Calculated properties

With DFT (r2SCAN), we obtain for benitoite (BaTiSi3O9) a vibrational entropy (50 K) of 18 J/(mol K), a vibrational entropy (100 K) of 60 J/(mol K), a vibrational entropy (200 K) of 151 J/(mol K), a vibrational entropy (298 K) of 231 J/(mol K), a vibrational entropy (600 K) of 420 J/(mol K) and a vibrational entropy (1000 K) of 582 J/(mol K).

Calculations on tetragonal Sc2ZrNi2 [P4/mbm, #127] with DFT (r2SCAN) yield an energy above hull of 73 meV/atom, a cohesive energy of 4.94 eV/atom, a states at Fermi level of 0.84 per eV per atom, an unenhanced Sommerfeld coefficient of 9.90 mJ/(mol K²) and a density of 5.52 g/cm³.

Calculations on hexagonal SrNiAs [P-6m2, #187] with DFT (r2SCAN) yield an energy above hull of 11 meV/atom, a cohesive energy of 3.98 eV/atom, a states at Fermi level of 0.62 per eV per atom, an unenhanced Sommerfeld coefficient of 4.35 mJ/(mol K²) and a density of 5.69 g/cm³.

With DFT (r2SCAN), we obtain for Ag-doped Ni3Sn4 (Ag on 3/9 Ni sites) a volume change on forming from the elements of -7.80 %, a heat of formation of -0.135 eV/atom and an energy above competing phases of 0.031 eV/atom.

Experiment gives ScGa3 (Pm-3m) a Sommerfeld coefficient of 7.04 mJ/(mol K²) (below 8 K, from the heat capacity, on a single crystal). Calculations on hexagonal ScGa3 [P63/mmc, #194] with DFT (r2SCAN) yield an energy above hull of 48 meV/atom, a cohesive energy of 3.60 eV/atom, a states at Fermi level of 0.31 per eV per atom, an unenhanced Sommerfeld coefficient of 2.88 mJ/(mol K²) and a density of 6.16 g/cm³.

Calculations on monoclinic Mn3AlTe6 [Pm, #6] with r2SCAN+rVV10 yield a vibrational entropy (50 K) of 79 J/(mol K), a vibrational entropy (100 K) of 185 J/(mol K), a vibrational entropy (200 K) of 330 J/(mol K), a vibrational entropy (298 K) of 423 J/(mol K), a vibrational entropy (600 K) of 594 J/(mol K) and a vibrational entropy (1000 K) of 720 J/(mol K).

With DFT (PBEsol), we obtain for rhombohedral PbMgSeTe [R3m, #160] a lowest optical phonon at the zone centre (negative if imaginary) of 64.54 cm⁻¹, a mean linear thermal expansion coefficient at 300 K of 17.87 10⁻⁶/K, a thermal expansion coefficient across the c axis at 300 K of 17.47 10⁻⁶/K, a thermal expansion coefficient along the c axis at 300 K of 18.66 10⁻⁶/K, a mean Grüneisen parameter at 300 K of 1.863 and a heat capacity at constant pressure at 300 K of 100.04 J/(mol K).

Calculations on tetragonal MgCd2S2Se [I-4m2, #119] with DFT (PBEsol) yield a lowest optical phonon at the zone centre (negative if imaginary) of 47.77 cm⁻¹, a mean linear thermal expansion coefficient at 300 K of 4.126 10⁻⁶/K, a mean Grüneisen parameter at 300 K of 0.460, a heat capacity at constant pressure at 300 K of 138.72 J/(mol K) and an entropy at 298.15 K of 210.48 J/(mol K).